Simulation summary

Formula & Symmetry & Case & Functional & Remark & Result & measured \\
\hline
Heusler MnFe$_2$Si & - & under biaxial strain of +1.6% in the (110) plane & PBEsol+SOC & - & total magnetic moment per atom 0.75 Bohr magnetons per atom & unstrained MnFe2Si (L2_1, Fm-3m): saturation moment per atom = 0.44 μB \\
LiBaHgF6 & P312 & - & r2SCAN & - & Ba 5p electron count per atom (filled states) 5.9; normalized first moment of the occupied Ba 5p projected density of states about E$_F$ -9.75 eV; Hg 5d electron count per atom (filled states) 9.6; normalized first moment of the occupied Hg 5d projected density of states about E$_F$ -5.00 eV; F 2p electron count per atom (filled states) 5.7; normalized first moment of the occupied F 2p projected density of states about E$_F$ -2.44 eV & - \\
La$_2$Cu$_2$O$_5$ & Pbam, no. 55 & Ta$_{\mathrm{Cu}}$ defect, 1 of 8 replaced & r2SCAN & - & substitution energy -5.53 eV & - \\
silicon & - & Sn$_{\mathrm{Si}}$–N$_{\mathrm{i}}$ pair & HSE06 & - & total magnetisation (charge state +1) 0 μB; total magnetisation (charge state 0) 1 μB; total magnetisation (charge state -1) 0 μB & - \\
Rb$_3$Pb$_2$NpSe$_6$ & C2/m, no. 12 & - & r2SCAN+rVV10 & - & Pb 6s partial density of states at the Fermi level per eV per Pb atom 0.25; Pb 6p partial density of states at the Fermi level per eV per Pb atom 0.020; Np 6d partial density of states at the Fermi level per eV per Np atom 0.091; Np 5f partial density of states at the Fermi level per eV per Np atom 0.61; Se 4p partial density of states at the Fermi level per eV per Se atom 0.39 & - \\
trigonal Cr$_5$S$_6$ & - & - & r2SCAN & - & real dielectric function ε$_1$(633 nm) 5.7; imaginary part of the relative permittivity at 633 nm 7.5 & - \\
Nb4ZrC3 & P63/mmc & - & rev-vdW-DF2 & - & density of states within about 0.4 eV of the Fermi energy 0.566 states/eV per atom & - \\
CsYbCoS$_3$ & Cmcm, no. 63 & - & r2SCAN+rVV10 & - & mass density 4.96 g cm⁻³ & - \\
Sr$_3$Ag$_4$In$_2$ & C2/m, no. 12 & - & r2SCAN & - & spectral width of the hyperbolic regime 0.00 eV; mean ε2 over 800–2500 nm (interband only, no Drude term) 38 & - \\
Y$_{10}$Ge$_3$Sb$_3$ & P$\bar{6}$2m, no. 189 & - & r2SCAN & - & Y 4d electron count per atom (filled states) 2.1; normalized first moment of the occupied Y 4d projected density of states about E$_F$ -1.95 eV; Ge 4s electron count per atom (filled states) 1.4; normalized first moment of the occupied Ge 4s projected density of states about E$_F$ -8.43 eV; Ge 4p electron count per atom (filled states) 3.2; normalized first moment of the occupied Ge 4p projected density of states about E$_F$ -2.21 eV & - \\
MgGeSbAs & C2, no. 5 & C2 configuration, 67% heteroatomic pairs & MACE-MPA-0 (machine-learned potential) & - & E − E(I212121 ordering) 0.000 meV atom⁻¹ & - \\
SrAgAl$_2$Si & Imm2, no. 44 & - & r2SCAN & - & DOS(E$_F$) 0.22 per eV per atom & - \\
Li$_4$MnSnW$_2$O$_{12}$ & P1, no. 1 & - & r2SCAN+U & - & energy above the convex hull 59 meV atom⁻¹; mass density 6.35 g cm⁻³ & - \\
AlVO4-type aluminum phosphate & - & - & r2SCAN & - & volume per atom 10.2 Å³ per atom & AlPO4 (P3121): volume = 12.89 Å³/atom (diffraction) \\
Sn2MoS2Se4 & P3m1 & - & HSE06 & - & calculated bandgap energy 0.00 eV & - \\
RuBi$_4$I$_2$ & I4/m, no. 87 & - & r2SCAN & - & dimensionless Fröhlich hole–LO-phonon coupling strength 3.0; Fröhlich α for electrons 1.1 & - \\
pentafluorophenylsilver & Cmcm, no. 63 & H$_{\mathrm{i}}$ defect & r2SCAN+rVV10 with HSE06 band edges & - & zero-phonon energy for hole capture at a centre of charge -1 2.45 eV; Franck-Condon shift d$_{FC}$ for capture of a hole by a center of charge -1 0.36 eV; mean energy of the phonons coupled to hole capture by a centre of charge -1 100 meV; classical barrier for nonradiative hole capture in charge state -1 3.02 eV; photoluminescence peak energy for radiative recombination of a valence-band hole with the defect in charge state -1 2.09 eV; FWHM at 300 K of the luminescence from hole capture by a centre of charge -1 0.46 eV & - \\
BaBi$_2$O$_5$ & Cmcm, no. 63 & - & HSE06+SOC & - & intrinsic Seebeck coefficient at 300 K with DOS scattering -38 μV/K; intrinsic Seebeck coefficient at 600 K with DOS scattering -33 μV/K; intrinsic Seebeck coefficient at 900 K with DOS scattering -34 μV/K & - \\
praseodymium diarsenide & P2$_1$/c, no. 14 & - & r2SCAN & - & average Bader volume per Pr atom 20.8 Å3; average Bader volume per As atom 26.5 Å3 & - \\
SrMg2F6 & P-31m & - & DD-r2SCANH with spin-orbit coupling & - & DD-r²SCANH direct–fundamental gap difference E$_g$,dir − E$_g$ 0.06 eV & - \\
Y$_2$Cu$_3$Ga & Imm2, no. 44 & - & r2SCAN & - & first-neighbor distance r(Cu–Cu) 2.34 angstrom; nearest-neighbour Cu–Ga distance 2.37 angstrom; nearest-neighbour Y–Cu distance 3.01 angstrom & - \\
trirutile magnesium bismuthate & - & O$_{\mathrm{i}}$ defect, atomic chemical potentials pinned by the products of host decomposition & r2SCAN with HSE06 band edges & - & formation energy ΔE$_f$ with the Fermi level at the center of the bandgap 1.13 eV & - \\
BaNa$_2$SnS$_2$Se$_2$ & C2, no. 5 & - & r2SCAN & without LO-TO splitting & highest optical phonon frequency at Γ 341 cm⁻¹ & - \\
Mg$_6$Zn$_7$ & R$\bar{3}$m, no. 166 & - & r2SCAN & - & first-neighbor distance r(Zn–Zn) 2.55 angstrom; first-neighbor distance r(Mg–Mg) 2.84 angstrom & - \\